{"compound": "NiAs-type AlP", "method": "DFT (PBEsol)", "remark": "without LO-TO splitting", "ω_max(Γ) [cm-1]": 432}
{"compound": "amorphous Ge₇Sb₃₅Te₅₈", "method": "r2SCAN+rVV10", "remark": "a learned potential made the glass; this method failed its lab check; its conductivities tend to be low", "AF thermal conductivity at 300 K [W/m-K]": 0.159, "thermal diffusivity D at T = 300 K [mm²/s]": 0.137}
{"compound": "yttrium chromium sulfide Y₂Cr₂S₅", "space_group": "No. 29", "method": "r2SCAN+rVV10", "largest site-resolved magnetic moment [μ_B]": 3.34, "magnetization [T]": 0.00, "energy of the lowest non-ferromagnetic order relative to the ferromagnetic state [meV per magnetic atom]": -34}
{"compound": "chromium gallium antimonide CrGa₂Sb₂", "space_group": "No. 72", "system": "Sb-121 Moessbauer spectrometry", "method": "DFT (r2SCAN)", "δ_IS (Sb, rel. to InSb) [mm/s]": -0.06, "Sb Mössbauer quadrupole coupling constant e²qQ [mm/s]": -3.90, "antimony electric field gradient (V_zz) [×10²¹ V/m²]": 8.91, "antimony electric field gradient (EFG) asymmetry parameter": 0.06}
{"compound": "Na-Au-Sn compound Na₃Au₂Sn₄", "space_group": "No. 12", "method": "DFT (r2SCAN)", "electronic density of states N(E_F) with SO coupling [per eV per atom]": 0.20}
{"compound": "bismuth aluminum sulfide BiAlS", "space_group": "No. 12", "method": "r2SCAN+rVV10", "small-sphere absorption in water over the 400–700 nm range [μm²/μm³]": 23, "small-sphere absorption in water over the 700–1350 nm range [μm²/μm³]": 1.4}
{"compound": "tantalum nickel sulfide Ta₂Ni₃S₈", "space_group": "No. 55", "system": "calculated at 600 K", "method": "DFT (r2SCAN)", "κ_L along a in a single 100 nm grain [W/m-K]": 1.6, "κ_L ∥ b (within one 100 nm grain) [W/m-K]": 1.2, "single-grain lattice thermal conductivity κ_l (c axis, 100 nm grain) [W/m-K]": 12}
{"compound": "CsAgH₂Cl₄", "space_group": "No. 23", "method": "r2SCAN+rVV10", "volume per atom [Å³/atom]": 25.2}
{"compound": "strontium aluminum hydride SrAl₂H₂", "space_group": "No. 164", "method": "HSE06 + SOC", "intrinsic S at 300 K [μV K⁻¹]": -25, "intrinsic S at 600 K [μV K⁻¹]": -32, "intrinsic S at 900 K [μV K⁻¹]": -34}
{"compound": "ML InSe/IrTe₂", "method": "r2SCAN+rVV10", "WF of the contact [eV]": 5.11}
{"compound": "sodium cerium telluride Na₅Ce₃Te₈", "space_group": "No. 166", "method": "r2SCAN+rVV10", "cerium 5d density of states at the Fermi energy per eV per cerium atom": 0.003, "cerium 4f density of states at the Fermi energy per eV per cerium atom": 3.71, "tellurium 5s density of states at the Fermi energy per eV per tellurium atom": 0.00, "tellurium 5p density of states at the Fermi energy per eV per tellurium atom": 0.005}
{"compound": "SrAgSb", "space_group": "P63/mmc", "method": "r2SCAN+rVV10", "B/G": 1.54, "longitudinal sound velocity [km/s]": 3.84, "shear wave velocity [km/s]": 2.27, "average sound speed v_avg [km/s]": 2.51, "Θ_D [K]": 246, "theoretical minimum κ_L [W/m-K]": 0.51, "experiment": "longitudinal speed of sound = 3.803 km/s (polycrystal, 295 K, ultrasonic pulse), transverse speed of sound = 2.236 km/s (polycrystal, 295 K, ultrasonic pulse), Debye temperature = 243 K (polycrystal, from elastic constants, from room-temperature ultrasonic sound velocities)"}